Computed values

1. Ca2SnGeCl8 in P-1: r²SCAN+rVV10 highest Γ-point phonon frequency of the simulation cell 270.8 1/cm
2. SmZnAsO in P4/nmm: HSE06 (remark: 4f levels left out) calculated E_gap 1.77 eV [measured: band gap 1.9 eV (optical)]
3. BiMg2VO6 in Cmcm: r²SCAN bismuth 6s occupation number per atom 1.7, occupied Bi 6s band centre relative to the VBM -8.04 eV, bismuth 6p occupation number per atom 1.4, occupied Bi 6p band centre relative to the VBM -2.91 eV, vanadium 3d occupation number per atom 3.0, occupied V 3d band centre relative to the VBM -3.17 eV
4. Tm2RuB6 in Pbam: r²SCAN mean interband ε″ (800–2500 nm) 11
5. Co2Mn0.75Ti0.25Sn in Fm-3m, random alloy: r²SCAN ΔHf -0.19 eV atom⁻¹
6. 2H-tantalum diselenide in P6_3/mmc: r²SCAN+rVV10 B/G ratio 1.70, longitudinal sound velocity 3.18 km/s, transverse elastic wave velocity vt 1.83 km/s, average sound velocity 2.03 km/s, Debye temperature 214 K, lower limit of lattice thermal conductivity 0.48 W/m·K [measured: Debye temperature 202 K (2H, calorimetric, specific heat)]
7. La3Mg7Ge4 in C2/m: r²SCAN ΔHf -0.53 eV atom⁻¹
8. NbTe2 (niobium ditelluride) in P-6m2: r²SCAN+rVV10 density of states at the Fermi level 0.43 per eV per atom
9. ScRu4Sn3 in I4/mmm: r²SCAN optical absorption per unit volume of a small spherical particle in water between 400 and 700 nm 11 μm²/μm³, optical absorption per unit volume of a small spherical particle in water between 700 and 1350 nm 4.5 μm²/μm³
10. Ca2RhSi2 in C2/m: r²SCAN average atomic basin volume of calcium from Bader analysis 14.1 Å3, average atomic basin volume of rhodium from Bader analysis 23.8 Å3, average atomic basin volume of silicon from Bader analysis 25.3 Å3
11. K2PuBr2Cl4 in C2/m: r²SCAN+rVV10 hole effective mass along [100] 2.0 m₀, effective mass of holes in the b direction 8.0 m₀, out-of-plane hole effective mass (⊥ ab) 41 m₀
12. Rb2CuI2Cl2 in Cmce: r²SCAN+rVV10 electron effective mass me* along the b direction 5.0 m₀, conduction-band effective mass along c 5.3 m₀